[DFT-HSE06] Dy3NSe3 in Pnma, orthorhombic (remark: 4f levels left out): computed bandgap energy = 1.95 eV
[HSEsol] MgSnO3 in R3c, rhombohedral: computed bandgap energy = 4.11 eV [measured: MgSnO3 (phase not stated): optical gap = 3.38 eV (film, direct allowed, spray-deposited from 1:1 Mg:Sn solution, annealed at 500 C, Tauc plot)]
[PBEsol+D3(BJ)] GeSe2 in I-42d: computed bandgap energy = 1.63 eV [measured: GeSe2 (P21/c): band gap = 2.74 eV (at an unstated temperature)]
[DFT-r2SCAN] kalsilite (KAlSiO4) in P63: computed bandgap energy = 5.23 eV
[DFT-HSE06] α-Sn in Fd-3m, cubic: computed bandgap energy = 0.00 eV [measured: band gap = 0.0 eV (α (gray tin), zero-gap)]
[HSE12+SOC] TiMoGe in I4/mmm, tetragonal: computed bandgap energy = 0.00 eV
[LDA (VWN)] Y3ZrRh4 in P4/mmm: computed bandgap energy = 0.00 eV
[DFT-HSE06] Ni2TiGe in P6_3/mmc, hexagonal: computed bandgap energy = 0.00 eV
[DFT-HSE06] AlAs1−xNx (x = 0.077) in F-43m, cubic, randomly mixed alloy: computed bandgap energy = 1.89 eV
[DFT-HSE06] Y2BeO4 in Pnma: computed bandgap energy = 5.76 eV
[DFT-r2SCAN] Pd3Cu7 in C2/m, monoclinic, +2.4% uniaxial deformation along [001]: computed bandgap energy = 0.00 eV
[M06] Li2GaAlO4 in I-4: computed bandgap energy = 6.75 eV